Simulation summary

We ran r²SCAN on Ca16Mg12Al (Cm) and found that its density of states at the Fermi energy is 0.78 per eV per atom.
When Ca2CoFeO6 (P-1) is calculated with r2SCAN+U, the density of states at the Fermi energy is 0.039 per eV per atom.
We ran r²SCAN on Er2O2(CN2) (P-3m1) (at 300 K) and found that its frequency at 50% cumulative lattice thermal conductivity for 100 nm grains is 91 cm-1 and its frequency at 90% cumulative lattice thermal conductivity for 100 nm grains is 186 cm-1.
When La2ZrS5 (Pnma) is calculated with r²SCAN, the lanthanum 5d occupation number per atom is 1.8, the lanthanum 4f occupation number per atom is 0.2, the La 4f-band center vs. VBM (occupied states) is -1.90 eV, the zirconium 4d occupation number per atom is 2.5, the sulfur 3p occupation number per atom is 4.7 and the S 3p-band center vs. VBM (occupied states) is -2.50 eV.
We ran PBEsol on Sc3IrO6 (R-3) (remark: doubtful) and found that its directionally averaged hole effective mass (harmonic mean) is 2.321 m0.
We ran r²SCAN on Ca5Ni2In (I4/mcm) and found that its rigidity modulus is 19 GPa and its E is 48 GPa.
When Ti2CrAg (P4/mmm) is calculated with r²SCAN, the ε2^inter(0.5 eV) is 41, the ε2^inter(0.75 eV) is 37, the ε2^inter(1 eV) is 29, the ε2^inter(1.25 eV) is 32, the ε2^inter(1.5 eV) is 29 and the ε2^inter(2 eV) is 23.
When the (010) surface of Ba5Bi3O11 (Amm2) is calculated with r2SCAN+rVV10 (remark: perhaps lowered by a distortion), the surface formation energy is 0.70 J/m^2.
We ran r2SCAN+rVV10 on Ba6As3Br2Cl (P-3m1) and found that its hull distance is 0.0 meV per atom, its atomization energy per atom is 4.17 eV atom⁻¹ and its crystallographic density Dx is 4.61 g/cm³.
We ran r²SCAN on Zr2Ni2InBi (I-42d) and found that its average self-force constant of Zr is 161 N/m, its average self-force constant of Ni is 134 N/m, its average self-force constant of In is 148 N/m and its average self-force constant of Bi is 172 N/m.
We ran r2SCAN with spin–orbit coupling on TlCuHfSe3 (Cmcm) (remark: The undoped crystal's own electrons and holes change the coefficient by 10 μV/K or more up to 10¹⁸ per cm³ at 600 K and up to 10¹⁹ at 900 K, and the second set's often at heavier doping and lower temperature too. Those values hang on the gap, and on giving electrons and holes the same relaxation time. r2SCAN usually makes a gap too narrow. HSE06 gives these bands a gap of 1.19 eV) and found that its intrinsic a-axis thermopower at 600 K is -83 μV K⁻¹, its intrinsic a-axis thermopower at 900 K is -91 μV K⁻¹, its undoped thermopower at 600 K with ∇T along b is -740 μV K⁻¹, its undoped thermopower at 900 K with ∇T along b is -559 μV K⁻¹, its intrinsic c-axis thermopower at 600 K is 520 μV K⁻¹ and its intrinsic c-axis thermopower at 900 K is 398 μV K⁻¹.
When Tl2RaO2 (R-3m) is calculated with r2SCAN+rVV10 shifted to the HSE06 gap, the calculated absorption onset energy minus bandgap is 0.31 eV, the energy at which direct absorption first reaches 10 per micrometre is 2.94 eV, the optical absorption coefficient for vertical transitions at a wavelength of 589 nm is 0.00 per μm and the ideal PCE at 0.5 μm absorber thickness (direct transitions only) is 12.8 %.
We ran r²SCAN on InO(OH) (Pmn21) and found that its highest polar LO phonon frequency is 2818 cm-1.
We ran HSE06 on CuHg2AlTe4 (I-4) (temperature: 300) and found that its HSE06 κph(300 K) along the crystallographic c axis from the Peierls–Boltzmann equation is 1.57 W/m-K.
When LaMn2AlGaC (P4mm) is calculated with r²SCAN, the crystallographic density Dx is 6.095 g/cm³, the average nearest-neighbor distance ⟨dNN⟩ is 2.368 Å, the average nearest-neighbor distance around Al (CN = 4) is 2.586 Å and the average nearest-neighbor distance around Ga (CN = 4) is 2.574 Å.
We ran PBE0 on a complex of Sr substituting for Hf and an interstitial H atom in ordered Hf0.5Zr0.5O2 (Pc) (an ordered alloy) (remark: the host may rearrange around Sr_Hf–H_i(+1)) and found that its E_bind for Sr(Hf)[0] + H(i)[1+] -> (Sr(Hf)–H(i))[1+] (energy released on pairing) is 0.30 eV.
We ran r²SCAN on La2YMg5 (I4/mmm) and found that its ε2^inter(3 eV) is 8.4 and its ε2^inter(5 eV) is 4.4.
When ordered Ba0.5Ca0.5PtZn (P-3m1) is calculated with r²SCAN, the density of states at the Fermi energy is 0.35 per eV per atom.
We ran r²SCAN on BiCdVO5 (Pna21) and found that its average volume per atom is 14.4 Å^3/atom. Measurements on it find a volume of 14.37 Å³/atom (diffraction).
When MgLa2TiO6 (C2/m) (+2.4% uniaxial strain along [001]) is calculated with HSE06+BSE (remark: doubtful), the binding energy of the first direct exciton is 0.764 eV, the E_opt (first bright exciton) is 4.214 eV and the BSE refractive index at 589 nm is 2.284.
When LaZrRh2 (P4/mmm) is calculated with r²SCAN, the unsigned quadrupole coupling constant (QCC) of Zr is 10.8 MHz, the highest zero-field quadrupole resonance frequency of the Zr nuclei is 3.23 MHz, the principal EFG component Vzz at the Rh site is -0.59 ×10²¹ V/m² and the rhodium electric field gradient (EFG) asymmetry parameter is 0.00.
When ordered CdTe0.8Se0.2 (P3m1) is calculated with r2SCAN+rVV10 and r2SCAN (remark: signs depend on the cell's orientation), the piezoelectric modulus d15 is 8.2 pC/N, the piezoelectric modulus d22 is -1.7 pC/N, the piezoelectric modulus d31 is 2.5 pC/N and the piezoelectric modulus d33 is -4.6 pC/N.
We ran BEEF-vdW on stannite Cu2CdSnS4 and found that its lowest zone-center optical phonon frequency (negative if imaginary) is 56.71 cm-1.
We ran r2SCAN+rVV10 on ordered Rb3AuBr0.5Cl1.5 (C2/m) and found that its electron band mass is 0.73 m0.
When Ga2CrSbO8 (Cmmm) is calculated with r2SCAN+U shifted to the HSE06 gap, the calculated absorption onset energy minus bandgap is 0.43 eV, the energy at which direct absorption first reaches 10 per micrometre is 2.17 eV, the optical absorption coefficient for vertical transitions at a wavelength of 589 nm is 4.2 per μm and the ideal PCE at 0.5 μm absorber thickness (direct transitions only) is 19.2 %.
When LaCuOSe(102) [P4/nmm] contacted by HoS(100) [Fm-3m] is calculated with r2SCAN+rVV10 with HSE06 band edges (remark: this method failed a lab check: a barrier's change between two metals on one substrate; 4f levels left out), the n-type barrier height is 0.600 eV and the p-type barrier height is 2.02 eV.
We ran r2SCAN+U on KTl2WF6 (P21/c) and found that its hull distance is 16 meV per atom and its crystallographic density Dx is 6.65 g/cm³.
When RbH3P2O6 (P-1) is calculated with r²SCAN, the mean phonon frequency ⟨ω⟩ for Rb atoms is 62 cm-1, the mean phonon frequency ⟨ω⟩ for H atoms is 1471 cm-1, the mean phonon frequency ⟨ω⟩ for P atoms is 584 cm-1 and the mean phonon frequency ⟨ω⟩ for O atoms is 480 cm-1.
When Ir3Ge2 (Cmcm) is calculated with r²SCAN, the Ir 5d partial density of states at the Fermi level per eV per Ir atom is 0.39, the Ge 4s partial density of states at the Fermi level per eV per Ge atom is 0.016 and the Ge 4p partial density of states at the Fermi level per eV per Ge atom is 0.10.
We ran r2SCAN with HSE06 band edges on N substituting for O in M-YTaO4 (site 8f at 0.24 0.47 0.21) and found that its transition level ε(3+/2+) measured from the VBM is 0.97 eV, its transition level ε(3+/2+) measured down from the CBM is 4.75 eV, its acceptor ionization energy (0/1−) is 1.90 eV and its transition level ε(0/1−) measured down from the CBM is 3.82 eV.
We ran r²SCAN on Pd3In2 (P63/mmc) and found that its average partial charge on palladium by Bader partitioning is -0.46 e and its average partial charge on indium by Bader partitioning is 0.68 e.
We ran r²SCAN on Na3Y2ScS6 (C2/m) and found that its density of states effective mass for electrons is 1.4 m0, its CB effective density of states at room temperature is 4.2e+19 per cm³, its spacing of the two lowest CBs is 0.36 eV, its hole mass is 0.94 m0, its DOS effective mass m*_DOS (holes) is 1.9 m0 and its valence-band effective DOS at room temperature is 6.4e+19 per cm³.